Calculations on Bi₆AuRh (space group R3̄, No. 148) with r2SCAN+rVV10 yield an average volume per atom of 28.0 Å³/atom.
Calculations on Zn₃S₂Te (space group I4̄m2, No. 119) with r2SCAN yield an average volume per atom of 22.3 Å³/atom.
Calculations on PdCoLaSi₂ (space group I4̄m2, No. 119) with r2SCAN yield an average volume per atom of 17.4 Å³/atom.
With r2SCANh, we obtain for IrTi₇LaSr₁₅O₃₂ (space group Pm, No. 6) an average volume per atom of 13.5 Å³/atom.
Calculations on C8H6O4 (space group P-1) (at 2 GPa) with PET-OMAD-S+D3(BJ) (machine-learned potential) yield an average volume per atom of 8.2 Å³/atom. As measured, C8H6O4 (P-1) at ambient pressure has a volume of 9.85 Å³/atom (298 K, diffraction).
With r2SCAN+rVV10, we obtain for C₈H₁₀Br₂N₆Zn (space group P1̄, No. 2) an average volume per atom of 11.6 Å³/atom.
With r2SCAN, we obtain for HfCo6Si6 (space group P6/mmm) an average volume per atom of 11.7 Å³/atom.
With r2SCAN+rVV10, we obtain for Sn₂AgBaSe₆ (space group C2/c, No. 15) an average volume per atom of 29.3 Å³/atom.
Calculations on As₄Se₅ (space group P2₁/m, No. 11) (at 6 GPa) with r2SCAN+D3(BJ) yield an average volume per atom of 22.9 Å³/atom.
Calculations on Ba₈As₄OF₂ (space group I4/mmm, No. 139) with r2SCAN+rVV10 yield an average volume per atom of 30.9 Å³/atom.
With PBEsol, we obtain for Ga₂Se₂Te (space group I4₁md, No. 109) (+1.5% biaxial strain in the (100) plane) an average volume per atom of 28.9 Å³/atom. When unstrained Ga2Se2Te (I41md) is measured, the volume is 28.26 Å³/atom (diffraction).
Calculations on AgCu2GaS4 (space group I-42m) with r2SCAN yield an average volume per atom of 19.2 Å³/atom.
With PBEsol, we obtain for AgLa₄Se₇ (space group C2/m, No. 12) an average volume per atom of 27.3 Å³/atom.
Calculations on AuGePSe (space group R3m, No. 160) with PET-OMat-S (machine-learned potential) yield an average volume per atom of 23.8 Å³/atom.
With r2SCAN+rVV10, we obtain for SrBa₃Po₄ (space group Cmmm, No. 65) an average volume per atom of 44.1 Å³/atom.
Calculations on NiReNb₁₀ (space group I4/mmm, No. 139) with r2SCAN+rVV10 yield an average volume per atom of 17.0 Å³/atom.